Measurements on SrMoO3 (Pm-3m, film, 20 nm, 300 K) yield a resistivity of 32 μΩ cm.
By experiment, one obtains for UPS (P4/nmm, in the basal plane, 295 K) a resistivity of 240 μΩ cm.
Measurements on PrB2Rh2C (I4/mmm, polycrystal, 300 K) yield a resistivity of 68 μΩ cm.